Computed values

DFT-PBEsol gives Sb substituting for Te in KNaCu2Te2 (P-3m1) (1 in 8) a substitution energy E_sub of 1.11 eV.

DFT-PBEsol predicts that Pt3Y2Ca (P4/mmm) has a K0 of 97 GPa.

r²SCAN+rVV10 gives the tantalum nitride (11-20) [P-62m]/cubic germanium telluride (100) interface a shortest nearest-neighbor distance across the interface of 1.99 angstrom.

r²SCAN+rVV10 gives YHCl2 (P63/mmc) an ab-plane hole mass of 2.1 m_0 and an effective mass of holes in the c direction of 1.2 m_0.

DFT-r2SCAN gives LiNi2Sn (Fm-3m) a first-neighbor distance r(Li–Ni) of 2.57 angstrom and a first-neighbor distance r(Ni–Sn) of 2.57 angstrom.

Experimentally, TaYSr2O6 (P21/c) has an optical gap of 4.7 eV (at room temperature, from the onset of optical absorption). DFT-HSE06 predicts that double perovskite TaYSr2O6 has a calculated VBM–CBM gap of 5.50 eV.

DFT-r2SCAN gives Zn10SrBa (Pmmm) an avg. Bader vol. (Ba) of 25.7 Å³, an avg. Bader vol. (Sr) of 18.9 Å³ and an avg. Bader vol. (Zn) of 18.3 Å³.

r²SCAN+rVV10 predicts that ErI3 (C2/m) has a hole effective mass at 17° from the c* axis of 0.67 m_0, a valence-band hole effective mass at an angle of 17° to a of 1.7 m_0 and a b-axis hole effective mass of 3.6 m_0.

Experiment gives Ga2MgO4 (spinel, Fd-3m) a refractive index of 2 (single crystal, at 300 nm, ellipsometry). r²SCAN shifted to the HSE06 gap gives Ga2MgO4 (P4122) a refractive index in the long-wavelength limit of 1.82, a high-frequency relative permittivity of 3.31, a real part of the complex refractive index at 589 nm of 1.84, a birefringence Δn at long wavelengths of 0.001, a birefringence (λ = 589 nm) of 0.001 and an Abbe value of 47.

DFT (LDA) gives LiNbIrAl (P-43m) (remark: doubtful: it includes the strain energy of another functional's geometry) a relative energy vs. F-43m ordering of 312.0 meV per atom.

DFT-r2SCAN gives the random-alloy phase of V3Si0.5Sn0.5 (Pm-3n) an avg. NN spacing (V–Si) of 2.63 angstrom and an avg. NN spacing (V–Sn) of 2.77 angstrom.

DFT-r2SCAN predicts that rock salt TaC (Fm-3m) (at 600 K) has a phonon frequency at which cumulative κ_lat reaches 50% of the total of 116 1/cm and a phonon frequency at which cumulative κ_lat reaches 90% of the total of 154 1/cm.

DFT-PBEsol predicts that CdAl2SeTe3 (P1) (-1.5% uniaxial strain along [010]) has a frequency of the lowest Γ-point optical mode (negative values denote imaginary frequencies) of 51.70 1/cm, a mean electronic dielectric constant ε∞ of 8.024 and a polarization-averaged long-wavelength refractive index of 2.833.

DFT-r2SCAN predicts that Cu2PO4F (C2/c) has an energy separation to the next valence band of the same spin of 0.00 eV.

DFT-r2SCAN gives SnNi2Zr2 (P42/mnm) an ε2 at 3 eV excluding the intraband (Drude) term of 18 and an ε2 at 5 eV excluding the intraband (Drude) term of 10.

r²SCAN+U gives BaCuCoF6 (C2) a K/G of 3.67, a speed of longitudinal sound waves of 4.35 km/s, a sound velocity vT (shear mode) of 1.95 km/s, an average acoustic velocity of 2.19 km/s, a ΘD of 262 K and a minimum lattice thermal conductivity of 0.74 W m-1 K-1.

DFT-HSE06 predicts that Pt5CuAl4 (P4/mmm) (on the lattice of Ni5CuAl4) has a calculated VBM–CBM gap of 0.00 eV.

DFT-r2SCAN gives PuPa3Cs2O12 (R-3m) a magnetic moment of 0.00 μB/atom.

r²SCAN+rVV10 gives NpAgSbS4 (Imma) a first-neighbor distance r(Ag–S) of 2.56 angstrom, a first-neighbor distance r(Np–S) of 2.68 angstrom and a first-neighbor distance r(Sb–S) of 2.74 angstrom.

DFT-r2SCAN gives Pt12TiY3 (P4/mmm) a mean Bader effective charge QB of Y of 1.80 e, a mean Bader effective charge QB of Ti of 1.71 e and a mean Bader effective charge QB of Pt of -0.59 e.

DFT-r2SCAN predicts that ZrIn2CaO6 (R3) (remark: signs depend on the cell's orientation) has an ionic Pockels tensor component r33^ion of -2.15 pm/V, an ionic Pockels tensor component r11^ion of -1.34 pm/V, an ionic Pockels tensor component r13^ion of -0.54 pm/V, an ionic Pockels tensor component r51^ion of -0.37 pm/V, an ionic Pockels tensor component r41^ion of 0.41 pm/V and an ionic Pockels tensor component r22^ion of 0.57 pm/V.

r²SCAN+rVV10 gives Ti2P2O12S (Pc) a magnetic moment of 0.00 μB/atom.

r²SCAN+U gives MoMnSr2O6 (C2/c) an electron effective mass m* of 1.20 m_0.

DFT-r2SCAN gives La3MgPt (C2/m) a density of states at the Fermi energy of 0.90 per eV per atom.

DFT-r2SCAN gives the (10-11) face of Ni3Pa (P63/mmc) (no spin) a surface energy per unit area of 1.75 J m-2.

r²SCAN with HSE06 band edges gives a Zr dopant on a Dy site (Zr_Dy) in DyRbO2 (R-3m) (in the growth that favours it most) (remark: further charges may be stable) a formation energy for EF in the middle of the band gap of -0.79 eV.

DFT-r2SCAN gives Ta6Mn5Co (Immm) a μ_0M_s of 0.11 T and a spin polarization ratio at the Fermi level of 8 %.

DFT-r2SCAN predicts that CuBiOS (P4/nmm) has a shear modulus of elasticity of 37 GPa and a Young's modulus E of 99 GPa.

DFT-r2SCAN predicts that Cs2NaCrH6 (P-3m1) has a magnetic moment of 0.00 μB/atom.

DFT-r2SCAN predicts that FeMn3Hf2 (R-3m) has a DOS within ~0.2 eV of EF of 0.662 states/eV per atom and a maximum site-projected spin moment of 2.017 μB.

DFT-r2SCAN predicts that AlZn2Cu8 (C2/m) has a C46 of 0.9 GPa.

r²SCAN+rVV10 shifted to the HSE06 gap gives PuLiKCl6 (P-31c) a refractive index at 589 nm (E ⊥ c) of 1.76 and a c-axis refractive index at 589 nm of 1.72.